DFT results

Compound  Space group  Theory  Result  experimental value
NaCl-type SrS  -  PBEsol  compression modulus 53 GPa  bulk modulus 58 GPa (powder)
LiTl$_{3}$Bi  I4mm  r2SCAN+rVV10, for the best-conducting or the mean polarisation  first plasmon energy E$_{p}$ (best-conducting or mean polarisation) 10.72 eV  -